Simulation summary

BaZn2O3 (Immm, No. 71); DFT-PBEsol (remark: without LO-TO splitting); highest-frequency Γ mode without LO–TO splitting: 553 1/cm
ZrTi2Rh (P4/mmm, No. 123); DFT-r2SCAN; formation energy per atom: -0.41 eV atom⁻¹
Cu3TeS3Br (R3m, No. 160); DFT-r2SCAN; energy spacing of the two uppermost valence bands: 0.00 eV
scheelite-type strontium molybdate(VI), negative charge carriers (e⁻); HSE06+SOC; highest power factor normalised by the relaxation time at room temperature: 6.4 ×10¹⁰ W/(m K² s); highest power factor normalised by the relaxation time at 600 K: 14 ×10¹⁰ W/(m K² s); highest power factor normalised by the relaxation time at 900 K: 19 ×10¹⁰ W/(m K² s)
Hf0.8B0.2O1.9/GaN interface; r2SCAN with hybrid band edges (remark: a learned potential made the glass; this method failed a lab check: barrier for electrons); electron tunneling barrier: 2.07 eV
CaLaMgTaO6 (Pc, No. 7); DFT-r2SCAN; electron polaron level below the CBM: 1.84 eV; self-trapping energy E_ST for electrons: 0.72 eV; depth of the self-trapped electron level on Ta: 1.84 eV
Ba4SnAs4 (P42/nmc, No. 137); r2SCAN+rVV10; V_zz at the Ba nucleus: -5.47 ×10²¹ V/m²; η of the EFG at Ba: 0.51; magnitude of C_Q(Ba): 31.2 MHz; Ba NQR frequency ν_NQR (highest line): 16.3 MHz; V_zz at the Sn nucleus: 0.101 ×10²¹ V/m²; η of the EFG at Sn: 0.00
Fd-3m NdPt2(100) on Fm-3m Cu(100), fit 2; r2SCAN+rVV10; W_sep: 2.86 J m⁻²; closest atomic contact across the interface: 2.48 Å; ΔΦ (NdPt2 relative to Cu): -0.221 eV
cadmium iron oxide (Imma, No. 74); DFT-r2SCAN; polycrystalline P-wave velocity: 6.594 km s⁻¹; S-wave velocity of the polycrystalline material: 3.228 km s⁻¹; Debye characteristic temperature from elastic data: 476.9 K
MnFeS2 (P-4m2, No. 115), 300 K; r2SCAN+rVV10; phonon thermal conductivity: 11 W/m-K; isotopically pure κ_ph: 11 W/m-K; κ_L at 100 nm grain size: 6.4 W/m-K; lattice thermal diffusivity α_L: 5.3 mm²/s; C_V/V: 1.98 MJ/(m³ K); heat-capacity-weighted relative anharmonic linewidth (% of phonon frequency): 1.5
InNbF8 (Amm2, No. 38); r2SCAN+D3(BJ); formation energy per atom: -3.08 eV atom⁻¹
La4Ag3 (I4/mmm, No. 139); DFT-r2SCAN; bulk modulus (K): 38.4 GPa
Ni2SiO4 (Fd-3m), +1.6% biaxial strain in the (110) plane; r2SCAN+rVV10; atomic volume: 9.4 Å^3/atom; vs measured: unstrained Ni2SiO4 (Fd-3m): volume 9.30 Å³/atom (293 K, diffraction)
AgMo6Se8 (R-3); DFT-r2SCAN; Mo–Se nearest-neighbor distance: 2.54 Å; Ag–Se nearest-neighbor distance: 2.55 Å
LaFeZn11 (C2/m, No. 12); DFT-r2SCAN; V_zz at the La nucleus: 7.51 ×10²¹ V/m²; η of the EFG at La: 0.72; magnitude of C_Q(La): 37.4 MHz; La NQR frequency ν_NQR (highest line): 7.58 MHz; V_zz at the Fe nucleus: -3.48 ×10²¹ V/m²; η of the EFG at Fe: 0.39
ScHf3 (Cmcm, No. 63); r2SCAN with the coupling to phonons; r2SCAN Sommerfeld coefficient: 7.66 mJ/(mol K²)
wolframite-type scandium orthotantalate, substitutional Zr impurity at the Sc site (ZrSc); r2SCAN with HSE06 band edges; (+1/0) donor level above the valence band: 5.07 eV; (+1/0) donor level below the conduction band: 0.74 eV
MgGa2Se3Te (P1, No. 1), uniaxially strained by +0.75% along [010]; DFT-r2SCAN; lowest optical phonon frequency at Γ (imaginary shown as negative): 70.43 1/cm; average high-frequency dielectric constant: 6.284; directionally averaged long-wavelength refractive index: 2.507
La8SiP3Cl4 (R-3m, No. 166); r2SCAN+rVV10; DOS at the Fermi level: 0.50 per eV per atom
K2SnO2 (P212121, No. 19); DFT-r2SCAN; average on-site force constant of K: 41 N/m; average on-site force constant of Sn: 264 N/m; average on-site force constant of O: 136 N/m
Mg6NiSn (P42cm, No. 101); DFT-r2SCAN; atomic volume: 20.8 Å^3/atom
W2MoS6 (P-6m2); optB86b-vdW; computed minimum vertical band gap: 1.490 eV
Hg3ZnS2Te2 (Pmm2, No. 25), biaxially strained by +1.2% in the (001) plane; DFT-r2SCAN; total energy per atom referenced to zero strain: 1.179 meV per atom; ⟨σ_∥⟩ (tension positive): 0.544 GPa
VMnFeCo (F-43m); r2SCAN+SOC; μ_orb of V (spins ∥ a): -0.020 μB; μ_orb of Mn (spins ∥ a): 0.009 μB; μ_orb of Fe (spins ∥ a): 0.039 μB; μ_orb of Co (spins ∥ a): 0.057 μB
Ba2SrFe2O6 (I4/mmm, No. 139); r2SCAN+U and HSE06; highest polar LO phonon frequency: 622 1/cm
Ca2Ru2O7 (Ima2, No. 46); DFT-r2SCAN; hole eff. mass (b direction): 3.3 mₑ; a-axis hole effective mass: 5.4 mₑ; hole effective mass along the c axis: 15 mₑ
Rh2PdAl8 (P-1); DFT-r2SCAN; mean Bader basin volume V_Bader of Rh: 32.9 Å^3; mean Bader basin volume V_Bader of Pd: 27.1 Å^3
TiFeGe (Pnma, No. 62); DFT-r2SCAN; ρλ along the worst axis: 48.0 ×10⁻¹⁶ Ω m²; spin polarisation of the current: -26 %
Hf2Ni2InBi (I-42d, No. 122); DFT-r2SCAN; K/μ: 1.69; longitudinal wave speed c_L: 4.45 km s⁻¹; speed of sound (transverse waves): 2.56 km s⁻¹; mean sound speed: 2.84 km s⁻¹; characteristic Debye temperature Θ: 315 K; κ_L,min: 0.74 W/m-K
LaHf2N3 (P63/mmc, No. 194); DFT-r2SCAN; formation energy per atom: -1.75 eV atom⁻¹
AgHg2AlS4 (Ama2, No. 40); DFT-r2SCAN; atomic volume: 23.8 Å^3/atom
MgNi2Sb (Fm-3m), (331) surface, no spin; r2SCAN+rVV10 (remark: perhaps lowered by a distortion); specific surface energy: 1.11 J m⁻²